Computed values

monoclinic Y2Mn2O5 in C2/m / r2SCAN+U / cell volume per atom: 14 Å³/atom
3C-SiC, -1.6% [110] uniaxial strain / r2SCAN / cell volume per atom: 10 Å³/atom [measured: unstrained SiC (F-43m): volume = 10.35 Å³/atom (diffraction)]
NiO2 in Pnnm, no spin / r2SCAN+rVV10 / cell volume per atom: 8 Å³/atom
tetragonal KNaB10C2 in I4/m / r2SCAN / cell volume per atom: 10 Å³/atom
orthorhombic Eu2OI2 in Ibam / r2SCAN / cell volume per atom: 31 Å³/atom
Ge2P2S6 in P3 / r2SCAN+D4 / cell volume per atom: 23 Å³/atom
cubic Ag3TaS4 in P-43n / r2SCAN / cell volume per atom: 22 Å³/atom
cubic Ir2VAl in Fm-3m / PBE / cell volume per atom: 14 Å³/atom